(010) orthorhombic CaPtGe2 surface in Cmcm, top layer a half-occupied layer of Ca, then Ge by r2SCAN => surface energy γ 1.00 J/m²
orthorhombic HfCuZnSn in Pmmm by r2SCAN => Fermi-level DOS including spin-orbit effects 0.30 per eV per atom
(113) tetragonal ZrNbAl6 surface in P4/mmm by r2SCAN => work function φ 3.95 eV
orthorhombic scandium monogermanide in Cmcm, +1.6% biaxial strain in the (001) plane by r2SCAN => unit-cell parameter a 4.072 Å, lattice parameter b 10.25 Å, c-axis length 3.737 Å, density 5.008 g/cm^3, mean NN distance 2.713 Å, shortest Sc–X distance (X in the first shell) 2.805 Å; vs expt.: ScGe (Cmcm): a = 4.007, b = 10.06, c = 3.762 Å (powder, diffraction, on the paper's own axes)
tetragonal AlCrNbO6 in P42nm by HSE06 => maximum absolute site-projected moment within Cr spheres 1.73 μ_B
tetragonal MgTaCo4Ga2 in P4/mmm, +2.25% uniaxial strain along [110] by OFR2 => net magnetization 0.17 μB per atom
triclinic KIBr6 in P-1 by PBEsol => calculated largest energy gap near the Fermi level 1.676 eV, calculated highest occupied to lowest unoccupied eigenvalue gap 1.676 eV
3R-niobium diselenide by r2SCAN+rVV10 => density of states within about 0.2 eV of the Fermi energy 0.920 states/eV per atom, mean Fermi speed 2.336 10⁵ m/s
orthorhombic Rb2EuI4 in Pbam by r2SCAN+rVV10 => Rb 4p orbital occupancy per atom 6.0, VBM-referenced center of mass of the occupied Rb 4p partial DOS -12.31 eV, Eu 5d orbital occupancy per atom 1.2, Eu 4f orbital occupancy per atom 7.0, VBM-referenced center of mass of the occupied Eu 4f partial DOS -0.05 eV, I 5p orbital occupancy per atom 5.5
orthorhombic Sc2HfNi4Si4 in Immm by r2SCAN => density of states at the Fermi level 0.59 per eV per atom
orthorhombic CaGaP in Pnma by r2SCAN => Ga–P nearest-neighbor distance 2.41 Å, Ca–P nearest-neighbor distance 2.89 Å
AgNiSnS4 in Imma by r2SCAN + SOC => total spin magnetisation (μ₀M_spin) 0.08 T
orthorhombic BaYMnO4 in Pnma by r2SCAN+U shifted to the HSE06 gap => refractive index na at 589 nm 2.25, refractive index along the b axis at 589 nm 1.86, refractive index nc at 589 nm 2.31
Li4SrBi2 in R-3m by r2SCAN+rVV10 => calculated minimum vertical band gap 1.294 eV
orthorhombic Ti5NbIn6 in Immm by r2SCAN => Ti 3d contribution to N(EF) in states per eV per Ti atom 0.93, Nb 4d contribution to N(EF) in states per eV per Nb atom 0.54, In 5s contribution to N(EF) in states per eV per In atom 0.009, In 5p contribution to N(EF) in states per eV per In atom 0.13
half-Heusler MnPdSb by r2SCAN => calculated Eg (with SOC) 0.00 eV
Ca3N2 in C2/m, (100) surface, 12.1 Å film by HSE06 => surface EA 1.75 eV
monoclinic Sn4SbSeS2 in P2/m by r2SCAN+rVV10 => ε2^inter(0.5 eV) 28, ε2^inter(0.75 eV) 12, ε2^inter(1 eV) 12, ε2^inter(1.25 eV) 16, ε2^inter(1.5 eV) 31, ε2^inter(2 eV) 41
orthorhombic Ba2CuAl in Amm2 by r2SCAN => zz component of the Cu electric-field-gradient tensor in its principal axis system -3.78 ×10²¹ V/m², ηQ(Cu) 0.14, magnitude of the Cu quadrupole coupling constant 20.1 MHz, highest nuclear quadrupole resonance frequency of copper 10.1 MHz, zz component of the Al electric-field-gradient tensor in its principal axis system -2.13 ×10²¹ V/m², ηQ(Al) 0.35
(110) orthorhombic Ag9Cu surface in Pmmm, 4.6 Å film by EAM (force field) => surface energy γ 0.87 J/m²
tetragonal CaTiPt2Al in I-4m2 by r2SCAN => elastic stiffness C11 135 GPa, elastic stiffness C12 101 GPa, elastic stiffness C13 102 GPa, elastic stiffness C33 188 GPa, elastic stiffness C44 35.0 GPa, elastic stiffness C66 51.5 GPa
CsCl-type LaMg by BEEF-vdW => mean atomic volume 31.5 Å³/atom; vs expt.: volume 31.29 Å³/atom (diffraction)
Sr4SbAsI2 in P2/m by r2SCAN+rVV10 => convex hull distance ΔE_hull 13 meV atom⁻¹, E_coh per atom 3.70 eV per atom, density 4.45 g/cm^3, SOC-corrected formation energy -1.626 eV per atom
tetragonal Zr3P in I-4 by r2SCAN => heat of formation -0.92 eV per atom